- MnZn2I6 (No. 162): rVV10 lowest optical phonon at the zone centre (negative if imaginary) 31.76 cm⁻¹
- tetragonal Ca4Sb2O(001) on a cubic CsPbF3(100) substrate, lattice match 3: r2SCAN+rVV10 with HSE06 band edges valence offset (film less substrate) 1.24 eV, conduction offset (film less substrate) -0.161 eV
- Ca3Al3TaSi2O14 (P321): r2SCAN cohesive energy with spin-orbit coupling 6.50 eV/atom
- ZnCuP2O7 (No. 5): r2SCAN and HSE06 strongest infrared line 1032 cm-1, strongest infrared line's intensity 2190 km/mol, total infrared intensity 8857 km/mol, highest polar longitudinal frequency 1236 cm-1
- IrNi2Cr (No. 25): r2SCAN mean spins with what they induce (Cr) 1.38 μB
- Cu2MgLa3 (No. 123): r2SCAN nearest neighbours (La–Cu) 3.10 Å, nearest neighbours (La–Mg) 3.51 Å
- In4Ca (No. 74): r2SCAN bulk modulus 42 GPa
- Pd6NiSb (No. 12): r2SCAN volume 15.2 Å³/atom
- SrPbSO6 (P312): HISS+SOC (remark: without LO-TO splitting) highest zone-center phonon frequency 797 cm-1
- TiAl2 (Cmmm), +2.25% biaxial strain in the (100) plane: PET-OMat-S (machine-learned potential) volume 16.4 Å³/atom; vs experiment: unstrained TiAl2 (Cmmm): volume 16.09 Å³/atom (diffraction)
- RhY3 (No. 62): r2SCAN nearest neighbours (Y–Rh) 2.74 Å
- K2Zn3Cl8 (C2/m): r2SCAN+rVV10 formation energy -1.67 eV/atom
- Bi2OS2 (No. 129), under biaxial strain of -1.5% in the (110) plane: HSE06+D3 strain normal to the (110) plane 0.523 %
- NpIn2TlCl6 (No. 12): r2SCAN+rVV10 net magnetic moment 0.00 μB/atom
- GaInCuAgTe4 (No. 82), In monovacancy (V_In): r2SCAN+rVV10 with HSE06 band edges unpaired electrons (charge -2) 1, unpaired electrons (charge -3) 0.00
- Cs3B12H12Br (No. 166), mobile electrons: r2SCAN + SOC Seebeck coefficient at 600 K (doping 1e+18 per cm³) -479 μV/K, Seebeck coefficient at 600 K (doping 1e+19 per cm³) -285 μV/K, Seebeck coefficient at 600 K (doping 1e+20 per cm³) -128 μV/K, Seebeck coefficient at 600 K (doping 1e+21 per cm³) -60 μV/K
- forsterite (Mg2SiO4) (Pnma): HSE06 calculated band gap 6.69 eV; vs experiment: band gap 8.7 eV (forsterite, 300 K, normal-incidence specular reflectance)
- GaZn2AgSe4 (No. 6): r2SCAN bulk modulus 57 GPa
- Li2YScTe4 (P-1): SevenNet-l3i5 (machine-learned potential) bulk modulus 42 GPa
- PtFe3Ti4 (No. 123): r2SCAN nearest neighbours (Ti–Fe) 2.60 Å, nearest neighbours (Ti–Pt) 2.67 Å
- Ga2Pt4La3(001) (No. 12), Pt termination above Ga: r2SCAN tensile surface stress averaged over directions -0.7 N/m
- CaWO4 (I41/a), electrons: HSE06 + SOC Seebeck coefficient at 900 K (doping 1e+18 per cm³) -810 μV/K, Seebeck coefficient at 900 K (doping 1e+19 per cm³) -612 μV/K, Seebeck coefficient at 900 K (doping 1e+20 per cm³) -414 μV/K, Seebeck coefficient at 900 K (doping 1e+21 per cm³) -221 μV/K
- MgRh2In2 (P4/mbm): r2SCAN mean Bader charge (Mg) 1.53 e, mean Bader charge (Rh) -1.13 e, mean Bader charge (In) 0.36 e
- Sn3PtCa2 (No. 8): r2SCAN colour CIELAB (L*) 79, colour CIELAB (a*) 0.00, colour CIELAB (b*) 0.00, colour CIELAB (C*) 0.00